{"compound": "PrAgAs2", "space_group": "Pnma", "method": "PBEsol, at 300 K with vibrations", "V(300 K) from PBEsol including phonons [Å³ per atom]": 21.57, "experimental value": "volume = 21.57 Å³/atom (diffraction)"}
{"compound": "IrGa2", "space_group": "Cmcm", "method": "PBEsol, at 300 K with vibrations", "V(300 K) from PBEsol including phonons [Å³ per atom]": 15.33, "experimental value": "volume = 15.32 Å³/atom (diffraction)"}
{"compound": "Zr5SiBi3", "space_group": "P6_3/mcm", "method": "PBEsol, at 300 K with vibrations", "V(300 K) from PBEsol including phonons [Å³ per atom]": 21.68}
{"compound": "ScSiB", "space_group": "I4_1md", "method": "PBEsol, at 300 K with vibrations", "V(300 K) from PBEsol including phonons [Å³ per atom]": 12.73}